PBEsol gives ordered Hf0.25Ti0.75Se2 (space group C2/m) (0.5 GPa) a volume of 21.4 Å³/atom.
r2SCAN gives ScBi3Se2Te4 (space group Imm2) a volume of 31.0 Å³/atom.
r2SCAN predicts that RuCuZn4 (space group C2/m) has a volume of 13.2 Å³/atom.
PBEsol predicts that Ta4Ir5P5 (space group I-4) (4 GPa) has a volume of 17.3 Å³/atom.
r2SCAN gives CaPtO3 (space group Cmcm) a volume of 11.5 Å³/atom. Measurements on CaPtO3 (Cmcm) find a volume of 11.40 Å³/atom (diffraction).
PET-MAD-S 1.6+D3(BJ) (machine-learned potential) predicts that Rb2HfCl4Br2 (space group I4/mmm) has a volume of 29.9 Å³/atom.
r2SCAN predicts that Sc5Rh4Zn (space group P4/mmm) has a volume of 16.9 Å³/atom.
r2SCAN gives zinc blende BeSe (space group F-43m) a volume of 17.2 Å³/atom.
SevenNet-l3i5+D3(BJ) (machine-learned potential) gives tetragonal YOF a volume of 13.6 Å³/atom. When YOF (R-3m) is measured, the volume is 13.10 Å³/atom (diffraction).
r2SCAN+rVV10 gives SnPbGe2Te6 (space group P312) (biaxial ε∥ = -0.5%, (0001) plane) a volume of 33.1 Å³/atom.
r2SCAN gives Ge(TeO3)2 (space group P2_1/c) a volume of 15.3 Å³/atom. In the lab, it shows a volume of 14.81 Å³/atom (293 K, diffraction).
r2SCAN gives Ba2IrNiZn6 (space group R-3m) (+1% uniaxial strain along [1-100]) a volume of 21.6 Å³/atom.